Tantalum's electron affinity is 0.33 eV.

What is the electron affinity of neodymium? It is 0.097 eV.

The electron affinity of boron is 0.28 eV.

What is the electron affinity of tin? It is 1.11 eV.

Cadmium has no positive electron affinity: its atomic anion is unbound.

What is the electron affinity of nitrogen? It is zero or negative, since the atom doesn't bind an extra electron.

Helium has no positive electron affinity: its atomic anion is unbound.

Tables give the electron affinity of silver as 1.30 eV.

The measured electron affinity of cerium is 0.60 eV.

What is the electron affinity of chlorine? It is 3.61 eV.